Calculated properties

Q: What does PET-OMAD-S (machine-learned potential) give for rock-salt ScP in Fm-3m?
A: The modulus of rigidity (Hill average) is 58.77 GPa, the Hill-averaged Young's modulus is 147.6 GPa, the elastic modulus C11 is 240.7 GPa, the elastic modulus C12 is 30.81 GPa, the elastic modulus C44 is 39.03 GPa and the highest Gamma-point phonon wavenumber of the calculated cell is 330.4 cm⁻¹.

Task: estimate the BLYP result for tetragonal CaGaC in P4/nmm.
Answer: density of states within about 0.2 eV of the Fermi energy 0.859 states/eV per atom

Q: What does hybrid DFT (HSE06) give for triclinic RbAlGe2O6 in P1?
A: The calculated band gap is 5.34 eV.

Measurements on LiCoO2 (R-3m) find a volume of 8.04 Å³/atom (298 K, diffraction).
Task: estimate the DFT (r2SCAN) result for layered LiCoO2 in R-3m.
Answer: cell volume per atom 8.1 Å^3/atom

Task: estimate the two-component LDA result for hexagonal TcRu2RhB6 in P-6m2.
Answer: positron lifetime in the defect-free lattice 105 ps

Task: estimate the linear response in PBEsol result for LiCaPd2Sb2 in P-3m1.
Answer: electron-phonon mass enhancement parameter λ 0.84

Task: estimate the Boltzmann equation in r2SCAN+rVV10 result for trigonal TmPtOS2Cl in P-3m1 (temperature: 300).
Answer: average relative linewidth ⟨Γ/ω⟩ at 300 K from the r2SCAN phonon Boltzmann equation 0.5 % and fractional contribution of intermode tunnelling to κph at T = 300 K from the phonon Boltzmann equation in r2SCAN 0.0 %

Task: estimate the DFT (PBEsol) result for tetragonal tantalum diarsenide in I4/mmm.
Answer: enthalpy of formation -0.32 eV/atom